compound & space group & case & method & remark & result & expt. \\
\hline
La$_2$Te$_5$ & No. 11 & Te-site P (site 5 of 5), 1 in 20 & vdW-DF-cx & - & density of states within about 0.4 eV of the Fermi level 0.246 states/eV per atom & - \\
Ba2LaSbO6 & R-3 & -1.5% biaxial strain in the (0001) plane & DFT (PBEsol) & - & static dielectric constant 25.3 & unstrained Ba2LaSbO6 (R-3): static permittivity 15.8 (polycrystal, resonant modes of a filled microwave cavity) \\
Ni6SnSb & P-6m2 & - & r2SCAN meta-GGA & - & lowest optical phonon at the zone centre (negative if imaginary) 104.8 cm⁻¹ & - \\
Ag6Zn12Al & R-3 & - & r2SCAN meta-GGA & - & absorption of a small sphere in water (400 to 700 nm) 8.7 μm²/μm³; absorption of a small sphere in water (700 to 1350 nm) 2.4 μm²/μm³ & - \\
Ag$_3$Sb & No. 59 & - & DFT-LDA & - & calculated band gap 0.00 eV & Ag3Sb (phase not stated): band gap 0 eV (metallic, no gap) \\
Fe4CoB2P & I4/mcm & - & r2SCAN meta-GGA & - & bulk modulus 193 GPa & - \\
HfFeIrAl & No. 216 & - & DFT-LDA & - & volume 14.0 Å³/atom & - \\
Ti$_8$C$_3$ON$_3$ & No. 166 & - & r2SCAN meta-GGA & - & width of hyperbolic range 0.00 eV; mean interband ε2 from 800 to 2500 nm 33 & - \\
Al$_4$As$_2$S$_3$ & No. 9 & - & r²SCAN+rVV10 & - & density 2.92 g/cm³; energy above competing phases 29 meV/atom; cohesive energy 4.31 eV/atom & - \\
CuAl2-type FeSn$_2$ & - & +4.5% shear strain between [100] and [001] & PBEsol+DMFT & - & largest lasting moment of a d shell in the paramagnet 1.194 μB; largest instantaneous moment of a d shell 2.007 μB; mass enhancement of the quasiparticles 3.224 & - \\
interface of LaInO$_3$ with Sr$_{0.5}$Ba$_{0.5}$TiO$_3$, (001) orientation, at the in-plane lattice constant of NdScO$_3$ & - & - & a dielectric-dependent hybrid + SOC & this method failed a lab check: barrier for electrons & electron barrier from the first layer into the second -1.55 eV & - \\
Sc4Ir3Ag & R-3m & (11-20) surface, 11.4 Å film & r2SCAN meta-GGA & - & density of states within about 0.2 eV of the Fermi level 0.552 states/eV per atom & - \\
Zn$_8$Ti$_7$VN$_{16}$ & No. 1 & - & r²SCANh & - & volume 11.9 Å³/atom & - \\
ordered Sr$_{0.8}$Ca$_{0.2}$O & No. 87 & - & HSE06 hybrid DFT & - & calculated band gap 4.88 eV & - \\
Nb$_2$Rh$_2$InSb & No. 122 & hole-type charge carriers & HSE06 + SOC & - & Seebeck coefficient at 600 K (doping 1e+18 per cm³) 532 μV/K; Seebeck coefficient at 600 K (doping 1e+19 per cm³) 339 μV/K; Seebeck coefficient at 600 K (doping 1e+20 per cm³) 174 μV/K; Seebeck coefficient at 600 K (doping 1e+21 per cm³) 62 μV/K & - \\
RbVO$_3$ & No. 57 & - & r2SCAN meta-GGA & - & electron mass (along c) 2.5 m_e; electron mass (along b) 21 m_e; electron mass (along a) 30 m_e & - \\
RbKS & Pnma & at 300 K & r²SCAN+rVV10 & - & median free path (heat carriers) 12 nm; median speed (heat carriers) 1.7 km/s; median lifetime (heat carriers) 6.4 ps & - \\
GeF3 & Fm-3m & holes & HSE06 + SOC & - & Seebeck coefficient at 900 K (doping 1e+18 per cm³) 786 μV/K; Seebeck coefficient at 900 K (doping 1e+19 per cm³) 588 μV/K; Seebeck coefficient at 900 K (doping 1e+20 per cm³) 389 μV/K; Seebeck coefficient at 900 K (doping 1e+21 per cm³) 188 μV/K & - \\
NaAsS$_2$ & No. 14 & - & r²SCAN + SOC & - & undoped conductivity over relaxation time (best conducting, 900 K) 0.0017 ×10¹⁸ per Ω m s; undoped conductivity over relaxation time (second, 900 K) 0.00060 ×10¹⁸ per Ω m s; undoped conductivity over relaxation time (third, 900 K) 0.00018 ×10¹⁸ per Ω m s & - \\
Sr$_2$Ir$_3$PtSi$_4$ & No. 115 & - & r2SCAN meta-GGA & - & wavelength (dip in reflectance) 480 nm; reflectance (dip in reflectance) 43 % & - \\
La$_3$Zn$_3$Ge & No. 44 & - & r2SCAN meta-GGA & - & electrons per atom (filled shells, La 5d) 2.4; band centre from the Fermi level (filled shells, La 5d) -1.48 eV; electrons per atom (filled shells, La 4f) 0.1; band centre from the Fermi level (filled shells, La 4f) -1.15 eV; electrons per atom (filled shells, Zn 3d) 9.9; band centre from the Fermi level (filled shells, Zn 3d) -7.27 eV & - \\
AuPS$_2$ & No. 8 & +2.4% uniaxial strain along [001] & r²SCAN+D3(BJ) & - & volume 21.9 Å³/atom & - \\
Cs$_2$PtBr$_2$F$_4$ & No. 139 & - & r²SCAN+rVV10 & - & electron density of states mass 1.2 m_e; effective density of conduction states at 300 K 3.2e+19 per cm³; distance to the next conduction band 1.33 eV; hole mass 2.2 m_e; hole density of states mass 3.6 m_e; effective density of valence states at 300 K 1.7e+20 per cm³ & - \\
orthorhombic AgLa$_{3}$N & Cmcm, no. 63 & - & r²SCAN+rVV10 & - & nearest neighbours (La–N) 2.55 Å; nearest neighbours (La–Ag) 3.21 Å & - \\
YRuCu & Imma & -1% biaxial strain in the (001) plane & DFT (PBEsol) & - & calculated band gap 0.00 eV & - \\
hexagonal ZnS(0001)B [4H polytype] covered by cubic AlP(111)A & - & - & r²SCAN+rVV10 with HSE06 band edges & - & valence offset (film less substrate) 0.338 eV; conduction offset (film less substrate) -0.838 eV & - \\
Rh$_2$InGe & No. 59 & - & r2SCAN meta-GGA & - & reflectance (450 nm) 46 %; reflectance (550 nm) 54 %; reflectance (633 nm) 54 %; reflectance (650 nm) 54 % & - \\
AlSiCN & No. 156 & - & G0W0@r²SCAN & - & electrons' onset of fast impact ionisation by G0W0 8.87 eV; calculated band gap by G0W0, as the ionisation rates use it 4.93 eV; holes' onset of fast impact ionisation by G0W0 7.7 eV; lifetime of electrons 15 eV above the conduction bottom by G0W0 1.05 fs & - \\
CaZn$_3$Sn$_4$O$_{12}$ & No. 204 & - & r2SCAN meta-GGA & - & electrons per atom (filled shells, O 2p) 5.2; band centre from the valence band top (filled shells, O 2p) -2.43 eV & - \\
GaAl$_2$BP$_4$ & No. 156 & +0.5% biaxial strain in the (0001) plane & SevenNet-0+D3(BJ) (machine-learned potential) & - & energy relative to the unstrained cell 0.455 meV/atom; mean in-plane stress, positive in tension 0.819 GPa & - \\
RbBe$_2$InF$_8$ & No. 12 & - & r²SCAN shifted to the HSE06 gap & - & refractive index at long wavelengths 1.37; electronic permittivity 1.87; refractive index at 589 nm 1.37; birefringence at long wavelengths 0.009; birefringence at 589 nm 0.009; Abbe number 110 & - \\
mixed-valence perovskite CsAuI$_3$ & - & - & r²SCAN + SOC & The undoped crystal's own electrons and holes change the coefficient by 10 μV/K or more up to 10¹⁹ per cm³ at 600 K and up to 10¹⁹ at 900 K, and the second set's often at heavier doping and lower temperature too. Those values, of which some even have their sign reversed, hang on the gap, and on giving electrons and holes the same relaxation time. r2SCAN usually makes a gap too narrow. HSE06 gives these bands a gap of 0.73 eV & undoped conductivity over relaxation time (a, 300 K) 0.00091 ×10¹⁸ per Ω m s; undoped conductivity over relaxation time (a, 600 K) 0.25 ×10¹⁸ per Ω m s; undoped conductivity over relaxation time (a, 900 K) 1.9 ×10¹⁸ per Ω m s; undoped conductivity over relaxation time (c, 300 K) 2.2e-05 ×10¹⁸ per Ω m s; undoped conductivity over relaxation time (c, 600 K) 0.0061 ×10¹⁸ per Ω m s; undoped conductivity over relaxation time (c, 900 K) 0.054 ×10¹⁸ per Ω m s & - \\